DFT results

* RhMg$_{11}$Y [C2/m, No. 12]: r2SCAN formation energy relative to the convex hull 36 meV/atom, cohesive energy 2.31 eV per atom, D(E$_{F}$) 0.56 per eV per atom, unenhanced Sommerfeld coefficient γ 17.3 mJ/(mol K²), mass per unit volume 2.67 g cm⁻³
* RuY [Pm-3m, No. 221]: PBEsol+DMFT electronic specific-heat coefficient γ 3.490 mJ/(mol K²)
* RhLaSr$_{3}$O$_{6}$ [R-3c, No. 167]: r2SCAN constant-volume heat capacity at 50 K 45 J/(mol K), constant-volume heat capacity at 100 K 116 J/(mol K), constant-volume heat capacity at 200 K 198 J/(mol K), constant-volume heat capacity at 298 K 233 J/(mol K), constant-volume heat capacity at 600 K 263 J/(mol K), constant-volume heat capacity at 1000 K 270 J/(mol K)
* RuCo$_{2}$Zr$_{3}$ [P4/mmm, No. 123]: r2SCAN formation energy relative to the convex hull 6 meV/atom, cohesive energy 5.92 eV per atom, D(E$_{F}$) 0.46 per eV per atom, unenhanced Sommerfeld coefficient γ 6.48 mJ/(mol K²), mass per unit volume 8.11 g cm⁻³
* In$_{2}$ZnY$_{6}$ [P-62m, No. 189]: r2SCAN formation energy relative to the convex hull 0.0 meV/atom, cohesive energy 3.87 eV per atom, D(E$_{F}$) 0.58 per eV per atom, unenhanced Sommerfeld coefficient γ 12.33 mJ/(mol K²), mass per unit volume 5.35 g cm⁻³
* laurite (RuS$_{2}$), pressurized to 6 GPa: r2SCAN lowest optical-branch frequency at the BZ center (negative for an imaginary mode) 183.5 cm-1, isotropically averaged linear thermal expansion coefficient (TEC) at 300 K 5.420 ppm/K, heat-capacity-weighted average of the mode Grüneisen parameters at 300 K 1.473, constant-pressure heat capacity at 300 K 61.41 J/(mol K), entropy at 298.15 K 53.97 J/(mol K); vs experiment: RuS2 (Pa-3) at ambient pressure: standard entropy = 56.04 J/(mol K) (powder, 298.15 K, adiabatic calorimetry); RuS2 (pyrite type, Pa-3) at ambient pressure: heat capacity = 62.2 J/(mol K) (298 K)
* Co5Si3 [Cmmm]: PBEsol+DMFT electronic specific-heat coefficient γ 21.080 mJ/(mol K²)
* Cu4NiGe2S7 [C2]: r2SCAN formation energy relative to the convex hull 9 meV/atom, cohesive energy 3.90 eV per atom, D(E$_{F}$) 0.05 per eV per atom, unenhanced Sommerfeld coefficient γ 1.5 mJ/(mol K²), mass per unit volume 4.49 g cm⁻³; vs experiment: density = 4.44 g/cm³ (monoclinic, calculated from X-ray cell)
* Np$_{2}$Cs$_{5}$F$_{12}$ [C2/m, No. 12]: r2SCAN cohesive energy 4.70 eV per atom, D(E$_{F}$) 0.46 per eV per atom, unenhanced Sommerfeld coefficient γ 20.7 mJ/(mol K²), mass per unit volume 5.44 g cm⁻³, ΔH$_{f}$ (incl. SOC) -3.490 eV per atom
* Rh2Cd5 [Pbam]: r2SCAN formation energy relative to the convex hull 0.0 meV/atom, cohesive energy 2.52 eV per atom, D(E$_{F}$) 0.40 per eV per atom, unenhanced Sommerfeld coefficient γ 6.51 mJ/(mol K²), mass per unit volume 9.65 g cm⁻³
* NiHf$_{2}$Si$_{3}$ [Fmmm, No. 69]: r2SCAN formation energy relative to the convex hull 80 meV/atom, cohesive energy 5.91 eV per atom, D(E$_{F}$) 0.17 per eV per atom, unenhanced Sommerfeld coefficient γ 2.46 mJ/(mol K²), mass per unit volume 9.00 g cm⁻³, ΔH$_{f}$ (incl. SOC) -0.677 eV per atom
* Ti4FeCo [F-43m], double counting: fixed, bands: r2scan, kelvin: 600: r²SCAN+DMFT at 600 K with a fixed double counting magnetic-ion PDOS normalized to the total DOS at the poorer DMFT gap edge (0 when the gap is absent or determined by a wide band) 0.00 %, electronic heat capacity coefficient by DMFT 23.4 mJ/(mol K²)